{"compound": "antifluorite Mg2Sn", "space_group": "Fm-3m", "system": "temperature: 300", "method": "Boltzmann equation in r2SCAN+rVV10", "mean phonon thermal conductivity κ_ph at 300 K calculated using r2SCAN with van der Waals corrections [W/m-K]": 8.6, "worst-direction phonon thermal conductivity k_ph at 300 K (Boltzmann transport, r2SCAN) [W/m-K]": 8.64, "ratio of maximum to minimum directional lattice thermal conductivity at 300 K from the Boltzmann transport equation with the r2SCAN functional": 1.00, "average frequency-normalised phonon linewidth at 300 K (Boltzmann transport, r2SCAN) [%]": 1.14, "fractional contribution of intermode tunnelling to κ_ph at T = 300 K from the phonon Boltzmann equation in r2SCAN [%]": 2.17, "experimental value": "thermal conductivity = 5.9 W/(m K) (300 K)"}